Q: What does HSE06+SOC give for holes in the valence band of Na3As-type Na₃Sb?
A: The S (600 K, doping 1e+18 cm⁻³) is 605 uV/K, the S (600 K, doping 1e+19 cm⁻³) is 409 uV/K, the S (600 K, doping 1e+20 cm⁻³) is 234 uV/K and the S (600 K, doping 1e+21 cm⁻³) is 104 uV/K.

Task: estimate the PBEsol result for AlScB₄ in P6/mmm, hexagonal (1/1 SL).
Answer: heat of formation -0.49 eV/atom

Task: estimate the r2SCAN result for SnHf₂B₃ in P-3m1, trigonal.
Answer: ρ 10.74 g/cm3, signed distance to the hull of all other phases (positive above) 61 meV per atom, atomisation energy per atom 6.57 eV/atom and DOS(EF) 0.15 per eV per atom

Task: estimate the r²SCAN+rVV10 result for PdSe₆Cl₂ in P2₁/c, monoclinic.
Answer: average volume per atom 25.9 Å^3/atom

Q: What does PBEsol give for Os₂Ta in I4₁/amd, tetragonal (compare: mixture)?
A: The electronic band gap from the PBE functional revised for solids (PBEsol) is 0.00 eV.

Q: What does r2SCAN give for AgPtSr₂ in P4/mmm, tetragonal?
A: The Fermi-level density of states is 0.50 per eV per atom.

Q: What does r²SCAN50 give for InSe in Pnnm, orthorhombic?
A: The calculated min. direct gap is 4.363 eV.
In experiments on InSe (rhombohedral, R3m), the smallest direct gap is 1.35 eV.

Q: What does LDA give for AlGa₂InSb₄ in I-4, tetragonal?
A: The average volume per atom is 29.3 Å^3/atom.

Q: What does r2SCAN give for ZnGaON in P3m1?
A: The shear modulus μ is 77 GPa and the modulus of elasticity is 201 GPa.

Q: What does HSEsol give for wurtzite BeTe in P63mc?
A: The ε(0) is 7.8.

Task: estimate the r2SCAN result for Ga₄AgCa in Cmcm, orthorhombic.
Answer: occupation n_4d per Ag atom 9.7, centroid of the occupied Ag 4d PDOS (EF = 0) -5.85 eV, occupation n_4s per Ga atom 1.3, centroid of the occupied Ga 4s PDOS (EF = 0) -6.09 eV, occupation n_4p per Ga atom 2.2 and centroid of the occupied Ga 4p PDOS (EF = 0) -3.40 eV

Task: estimate the r²SCAN+rVV10 result for a film of Pnnm RuAs₂ (010) on P6₃/mmc AgCoO₂ (10-14).
Answer: interfacial work of separation 1.98 J/m^2, shortest nearest-neighbor distance across the interface 2.06 Å and interfacial dipole -0.77 eV

Task: estimate the r2SCAN result for AgBa₂ in I4/mcm, tetragonal (remark: without LO-TO splitting).
Answer: maximum zone-center phonon frequency (no LO-TO splitting) 83 cm-1

Task: estimate the r²SCAN+U result for NbCrO₄ in I-4m2, tetragonal.
Answer: Cr magnetic moment 2.45 Bohr magnetons and Nb magnetic moment 0.03 Bohr magnetons

Task: estimate the r²SCAN+rVV10 result for KHgAs in P63/mmc.
Answer: average volume per atom 29.0 Å^3/atom
Experimentally, it has a volume of 29.24 Å³/atom (diffraction).

Q: What does r2SCAN give for In₆CuNiBa₂ in R-3m, rhombohedral?
A: The magnitude of the Ni quadrupole coupling constant is 7.74 MHz, the highest-frequency Ni NQR line is 3.87 MHz, the EFG tensor eigenvalue Vzz for Cu is 1.04 ×10²¹ V/m², the electric field gradient asymmetry η at the copper nucleus is 0.00, the magnitude of the Cu quadrupole coupling constant is 5.55 MHz and the highest-frequency Cu NQR line is 2.78 MHz.

Q: What does HSE06 give for the O 1s photoelectron line of β-TeO₂?
A: The EB referred to the valence-band maximum (VBM) is 527.83 eV.

Q: What does r²SCAN+rVV10 give for Sr₆Si₂NF in Fm-3m, cubic?
A: The electron density-of-states effective mass is 0.25 m₀, the effective density of states for electrons at T = 300 K is 3.1e+18 per cm³, the energy separation to the next conduction band is 0.00 eV, the valence-band hole effective mass is 0.10 m₀, the hole density-of-states effective mass is 0.34 m₀ and the NV (300 K) is 4.9e+18 per cm³.

Task: estimate the r²SCAN with HSE06 band edges result for phosphorus substituting for nitrogen (P_N) in zinc blende AlN (remark: further charges may be stable).
Answer: donor level (+/0) above Ev 1.25 eV and donor level (+/0) below Ec 3.30 eV

Task: estimate the r2SCAN result for Sn-119 Moessbauer spectrometry of SnPd₂Sb in Pbcm, orthorhombic.
Answer: isomeric shift of Sn referred to CaSnO₃ or SnO₂ 1.97 mm/s, electric quadrupole splitting at the tin nucleus -0.38 mm/s, EFG tensor eigenvalue Vzz for Sn 4.51 ×10²¹ V/m² and electric field gradient asymmetry η at the tin nucleus 0.35

Task: estimate the r²SCAN+SOC result for electrons in the conduction band of HgMgSi₂P₄ in I-4, tetragonal.
Answer: S (900 K, doping 1e+18 cm⁻³) -639 uV/K, S (900 K, doping 1e+19 cm⁻³) -443 uV/K, S (900 K, doping 1e+20 cm⁻³) -263 uV/K and S (900 K, doping 1e+21 cm⁻³) -120 uV/K

Task: estimate the r²SCAN shifted to the HSE06 gap+SOC result for LiTlPbCl4 in P21/m.
Answer: refractive index for 589 nm light polarised parallel to the b-axis 2.07, refractive index at 589 nm nearly normal to the bc plane 2.11 and refractive index at 589 nm at 4° to the c axis 2.20

Q: What does r²SCAN with HSE06 band edges give for Hf₅Si₃/Si (111), with B segregated at the interface (remark: this method failed its lab check)?
A: The electron barrier height is 0.44 eV and the hole barrier height is 0.68 eV.

Task: estimate the PBEsol result for AgBSe₂ in Cc, monoclinic (under an applied pressure of 4 GPa).
Answer: calculated energy gap 0.67 eV